Calculated properties

Q: What does DFT-LDA give for W2STeSe2 in Cm, monoclinic (remark: doubtful: it includes the strain energy of another functional's geometry)?
A: The formation energy is -0.54 eV per atom.

Task: estimate the r2SCAN + spin-orbit coupling result for CB electrons in rhombohedral TlScSe$_2$ in R$\bar{3}$m, No. 166 (remark: The undoped crystal's own electrons and holes change the coefficient by 10 μV/K or more up to 10¹⁸ per cm³ at 600 K and up to 10¹⁹ at 900 K, and the second set's often at heavier doping and lower temperature too. Those values, of which some even have their sign reversed, hang on the gap, and on giving electrons and holes the same relaxation time. r2SCAN usually makes a gap too narrow. HSE06 gives these bands a gap of 0.88 eV).
Answer: highest power factor over relaxation time (300 K) 24 ×10¹⁰ W/(m K² s), highest power factor over relaxation time (600 K) 57 ×10¹⁰ W/(m K² s) and highest power factor over relaxation time (900 K) 85 ×10¹⁰ W/(m K² s)

Q: What does DFT (r2SCAN) give for tetragonal VAuAl in P4/nmm, No. 129 (remark: metallic, and in good metals electrons carry most of the heat)?
A: The bulk over shear modulus is 2.27, the longitudinal sound speed is 4.38 km/s, the transverse sound speed is 2.31 km/s, the mean sound speed is 2.58 km/s, the Debye temperature is 309 K and the minimum lattice thermal conductivity is 0.81 W/(m K).

Q: What does r2SCAN+rVV10 give for GaSeCl in Pnnm?
A: The electron effective mass is 0.32 electron masses.

Q: What does WC give for B1 InN (-0.8% biaxial strain in the (001) plane) (remark: without LO-TO splitting)?
A: The highest zone-center phonon is 317 cm⁻¹.
Measurements on InN (F-43m) find a highest zone-centre phonon of 457 cm⁻¹ (film, Raman scattering).

Task: estimate the r2SCAN+U result for monoclinic BaCo$_2$Sn$_4$O$_{11}$ in C2/c, No. 15.
Answer: mean Bader charge (Ba) 1.64 e, mean Bader charge (Co) 1.38 e, mean Bader charge (Sn) 2.54 e and mean Bader charge (O) -1.32 e

Q: What does DFT (r2SCAN) give for rhombohedral MgIr$_4$Ga$_3$ in R$\bar{3}$m, No. 166?
A: The mean Bader charge (Mg) is 1.64 e, the mean Bader charge (Ir) is -1.04 e and the mean Bader charge (Ga) is 0.85 e.

Task: estimate the DFT (r2SCAN) result for tetragonal BaCu$_5$GaP$_2$ in P4/mmm, No. 123.
Answer: plasma frequency 4.50 eV, rms Fermi velocity 7.07 ×10⁵ m/s, resistivity times mean free path 18.1 ×10⁻¹⁶ Ω m², lowest plasma frequency 3.48 eV, highest plasma frequency 4.93 eV and resistivity times mean free path along best axis 15.4 ×10⁻¹⁶ Ω m²

Q: What does r2SCAN, quasi-harmonic to first order give for CaF2-type NiSi$_2$?
A: The mean linear thermal expansion at 300 K by r2SCAN is 9.89 10⁻⁶/K, the mean linear thermal expansion from 300 to 1000 K by r2SCAN is 11.1 10⁻⁶/K, the mean Grüneisen parameter at 300 K by r2SCAN is 1.72 and the thermal pressure coefficient at 300 K by r2SCAN is 4.68 MPa/K.
Measurements on it find a linear thermal expansion coefficient of 12.06 10⁻⁶/K.

Task: estimate the DFT (r2SCAN) result for orthorhombic NbMo$_5$ in Cmmm, No. 65.
Answer: states at the Fermi level per eV per atom of its element (Nb 4d) 0.43 and states at the Fermi level per eV per atom of its element (Mo 4d) 0.41

Q: What does DFT (r2SCAN) give for Nd3Zn11 in Immm?
A: The shear modulus is 38.6 GPa, the Young's modulus is 99.4 GPa, the Poisson ratio is 0.29, the density is 7.41 g/cm³, the hydrostatic bulk modulus is 77.8 GPa and the universal anisotropy index is 0.63.

Q: What does DFT (r2SCAN) give for tetragonal Ba$_2$AgGa$_7$ in P$\bar{4}$m2, No. 115?
A: The mean Bader charge (Ba) is 1.22 e, the mean Bader charge (Ag) is -0.48 e and the mean Bader charge (Ga) is -0.28 e.

Q: What does r2SCAN + spin-orbit coupling give for mobile holes (h⁺) in triclinic C$_6$H$_{12}$CaO$_{14}$P$_2$ in P$\bar{1}$, No. 2 (remark: The holes are so heavy that they may hop rather than move in bands, which the calculation assumes)?
A: The Seebeck coefficient at 300 K (doping 1e+18 per cm³) is 794 μV/K, the Seebeck coefficient at 300 K (doping 1e+19 per cm³) is 595 μV/K, the Seebeck coefficient at 300 K (doping 1e+20 per cm³) is 396 μV/K and the Seebeck coefficient at 300 K (doping 1e+21 per cm³) is 195 μV/K.

Task: estimate the r2SCAN+rVV10 result for rhombohedral Tl$_2$CdSnCl$_6$ in R$\bar{3}$, No. 148.
Answer: hole mass (in the ab plane) 0.90 m_e and hole mass (along c) 1.1 m_e

Task: estimate the r2SCAN+rVV10 result for Cr(110) in contact with Y$_2$Si$_2$O$_7$(110) (thortveitite structure) (remark: this method failed a lab check: a work of adhesion's change between two substrates).
Answer: work of separation 1.59 J/m², work of adhesion (at most twice the metal's surface energy) 1.59 J/m² and contact angle 120 degrees

Task: estimate the DFT (r2SCAN) result for Cr3Si-type Mo$_3$Sn.
Answer: formation energy 0.06 eV per atom

Q: What does hybrid DFT (HSE06) give for aluminum on the zinc site (AlZn) in tetragonal CuZn$_2$AlS$_4$ in I$\bar{4}$2m, No. 121 (remark: further charges may be stable)?
A: The transition level above valence band (+1/-1) is 2.98 eV and the transition level below conduction band (+1/-1) is 0.10 eV.

Q: What does DFT (r2SCAN) give for monoclinic Ca$_2$Ag$_2$Ge in C2/c, No. 15?
A: The volume is 22.8 Å³ per atom.

Q: What does DFT (r2SCAN) give for amorphous Sn74Si10Al9W7 oxide (remark: a learned potential made the glass)?
A: The static dielectric constant is 12.566.

Q: What does HSEsol give for tetragonal ScCr$_2$Ge$_2$ in I4/mmm, No. 139 (-1% biaxial strain in the (001) plane)?
A: The density of states within about 0.2 eV of the Fermi level is 0.252 states/eV per atom, the largest spin moment on one atom is 3.445 μB, the energy relative to the unstrained cell is 1.936 meV/atom and the mean in-plane stress, positive in tension is -1.898 GPa.

Q: What does DFT (r2SCAN) give for orthorhombic Mg$_4$NiBi in Immm, No. 71?
A: The resistivity times mean free path along worst axis is 26.4 ×10⁻¹⁶ Ω m².

Task: estimate the DFT (r2SCAN) result for cubic Ti$_6$PdIn in Pm$\bar{3}$, No. 200.
Answer: bulk modulus 119 GPa

Q: What does r2SCAN+rVV10 give for monoclinic AgCu$_2$AsO$_4$ in Cc, No. 9?
A: The density is 6.01 g/cm³, the energy above competing phases is 93 meV/atom and the cohesive energy is 4.05 eV/atom.

Q: What does r2SCAN+rVV10 give for the (101) surface of MgSnSb2 in I-42d (ending in Sb over Mg, Sb and Sn and, on the other side, ending in Mg over Sb and Sn)?
A: The mean surface energy is 0.71 J/m² and the mean tensile surface stress averaged over directions is 1.1 N/m.

Task: estimate the DFT (r2SCAN) result for LiSi2N3 in P31.
Answer: density 3.02 g/cm³, energy above competing phases 13 meV/atom and cohesive energy 5.52 eV/atom

Task: estimate the hybrid DFT (HSE06) result for substitutional cerium (CeC) in cubic C in Fd$\bar{3}$m, No. 227.
Answer: zero phonon line (electron capture at charge +1) 3.92 eV and mean phonon energy (electron capture at charge +1) 65 meV

Q: What does DFT (r2SCAN) give for Sc2NbVO7 in Cm?
A: The volume is 13.5 Å³ per atom.

Task: estimate the HSE06 + spin-orbit coupling result for mobile holes (h⁺) in monoclinic Ta$_2$PtSe$_7$ in C2/m, No. 12.
Answer: Seebeck coefficient at 600 K (doping 1e+18 per cm³) -13 μV/K, Seebeck coefficient at 600 K (doping 1e+19 per cm³) -13 μV/K, Seebeck coefficient at 600 K (doping 1e+20 per cm³) -10 μV/K and Seebeck coefficient at 600 K (doping 1e+21 per cm³) 39 μV/K

Q: What does DFT (r2SCAN) give for tetragonal La$_4$Mg$_3$ in I4/mmm, No. 139?
A: The plasma frequency is 4.32 eV, the rms Fermi velocity is 4.98 ×10⁵ m/s, the resistivity times mean free path is 13.6 ×10⁻¹⁶ Ω m², the lowest plasma frequency is 3.74 eV, the highest plasma frequency is 4.58 eV and the resistivity times mean free path along best axis is 11.8 ×10⁻¹⁶ Ω m².

Task: estimate the DFT (r2SCAN) result for rhombohedral BaPd$_2$AgIn$_4$ in R$\bar{3}$m, No. 166.
Answer: mean Bader basin volume (Ba) 31.2 Å³, mean Bader basin volume (Pd) 23.2 Å³, mean Bader basin volume (Ag) 18.1 Å³ and mean Bader basin volume (In) 24.4 Å³

Task: estimate the r2SCAN+rVV10 result for tetragonal SrMnGaP in P4/nmm, No. 129.
Answer: bulk modulus 51 GPa

Q: What does r2SCAN + spin-orbit coupling give for mobile holes (h⁺) in tetragonal Ag$_2$BeSiS$_4$ in I$\bar{4}$, No. 82?
A: The Seebeck coefficient at 900 K (doping 1e+18 per cm³) is 811 μV/K, the Seebeck coefficient at 900 K (doping 1e+19 per cm³) is 613 μV/K, the Seebeck coefficient at 900 K (doping 1e+20 per cm³) is 415 μV/K and the Seebeck coefficient at 900 K (doping 1e+21 per cm³) is 220 μV/K.